[PBEsol] D022 titanium trialuminide (TiAl3), at 6 GPa: entropy S at T = 298.15 K = 83.20 J/(mol K); vs observed: TiAl3 (γ, I4/mmm) at ambient pressure: standard entropy = 94.6 J/(mol K) (298 K)
[PET-OMAD-S (machine-learned potential)] akimotoite (MgSiO3) (R-3), at 9 GPa: entropy S at T = 298.15 K = 51.10 J/(mol K); vs observed: MgSiO3 (R-3) at ambient pressure: standard entropy = 53.7 J/(mol K) (298.15 K, thermal relaxation calorimetry)
[PET-OMAD-S (machine-learned potential)] theta-Al₂Cu (No. 140): entropy S at T = 298.15 K = 87.72 J/(mol K)
[PET-OMAD-S (machine-learned potential)] hexagonal KNbS₂ (No. 194): entropy S at T = 298.15 K = 107.52 J/(mol K)